Computed values

When the (10-11) facet of Ti2FeRhSb2 (R3m) (outermost layer Rh, subsurface Ti) is calculated with r2SCAN, the work function φ is 3.48 eV.

We ran r2SCAN+U on Cd2FeIrO6 (P21/c) and found that its formation energy relative to the convex hull is 56 meV per atom, its ρ is 8.42 g/cc and its formation energy per atom including spin-orbit coupling is -1.275 eV atom⁻¹.

When AgBi3O6 (Cmc21) is calculated with r2SCAN, the 2p orbital population per O atom (occupied states) is 5.0 and the occupied O 2p band center relative to the Fermi level is -3.19 eV.

We ran vdW-DF3-opt1 on the (101) facet of Ba3Y2O6 (I4/mmm) (d_slab = 12.8 Å) (remark: doubtful: it includes the strain energy of another functional's geometry) and found that its surface energy γ is 0.75 J/m^2.

When electrons as charge carriers in ZnIn2SeS3 (P2/m) is calculated with r2SCAN+SOC, the maximum power factor divided by relaxation time at 300 K is 7.6 ×10¹⁰ W/(m K² s), the maximum power factor divided by relaxation time at 600 K is 23 ×10¹⁰ W/(m K² s) and the maximum power factor divided by relaxation time at 900 K is 40 ×10¹⁰ W/(m K² s).

We ran r2SCAN on Sc6AgAu5 (Cmmm) and found that its absorption cross section per unit volume of a small sphere in water from 400 to 700 nm is 26 μm²/μm³ and its absorption cross section per unit volume of a small sphere in water from 700 to 1350 nm is 9.2 μm²/μm³.

We ran r2SCAN+rVV10 on Tl2Sn3Se6 (C2/m) and found that its interband contribution to ε_2 at 3 eV is 11 and its interband contribution to ε_2 at 5 eV is 10.

We ran PBEsol on SrCuSn3 (I4mm) and found that its volume per atom is 25.2 Å³/atom.

We ran r2SCAN on Ruddlesden-Popper Ba2SnO4 (I4/mmm) (uniaxial ε_[001] = +1%, ε_⊥ = 0) and found that its ΔE vs. the undeformed cell is 0.789 meV per atom and its axial stress under uniaxial loading (tensile positive) is 1.876 GPa.

When Sr2CrReO6 (Fm-3m) is measured, the bulk modulus is 170 GPa (powder, 295 K, energy-dispersive synchrotron XRD in a diamond anvil cell). When Sr2CrReO6 (Fm-3m) is calculated with r2SCAN+U, the G is 99.1 GPa, the elastic modulus (E) is 253 GPa, the Poisson ratio is 0.27, the ρ is 7.08 g/cc, the B is 187 GPa and the universal anisotropy index A^U is 0.03.

We ran r2SCAN shifted to the HSE06 gap on Cu3ZnV4O14 (P1) and found that its E_onset (direct absorption, α = 1/μm) is 3.66 eV, its calculated excess of the optical onset over the energy gap is 0.32 eV, its E_onset (direct absorption, α = 10/μm) is 3.82 eV, its direct absorption coefficient at 589 nm is 0.00 per μm and its ideal solar cell efficiency for a 0.5 μm thick absorber with direct absorption only is 0.6 %.

When SnO2(110) (P4_2/mnm)/CaIr2P2(10-10) (P3_221) is calculated with r2SCAN+rVV10 with HSE06 band edges, the E_v(film) - E_v(substrate) is -2.74 eV and the E_c(film) - E_c(substrate) is -0.554 eV.

We ran HSE06 on Fe3CoNi8 (Cmmm) ((001) biaxial strain, ε = +1%) and found that its N(E) within ~0.4 eV of E_F is 0.208 states/eV per atom, its spin polarization around the Fermi energy is 4.29 %, its largest local magnetic moment (spin contribution) is 3.475 Bohr magnetons, its ΔE vs. the undeformed cell is 1.525 meV per atom and its direction-averaged in-plane stress σ_ip (positive for tension) is 2.256 GPa.

We ran r2SCAN on Hf3ZnC2 (P6_3/mmc) and found that its interband contribution to ε_2 at 3 eV is 11 and its interband contribution to ε_2 at 5 eV is 7.2.

We ran r2SCAN+rVV10 on glassy Te0.48Si0.26As0.14Ge0.12 (remark: a learned potential made the glass) and found that its mass density is 4.57 g/cc.

When InGa2BAs4 (R3m) (-2.4% biaxial strain in the (0001) plane, other dimensions held) is calculated with PBEsol, the lowest ω_opt(Γ) (< 0 if imaginary) is 35.37 1/cm.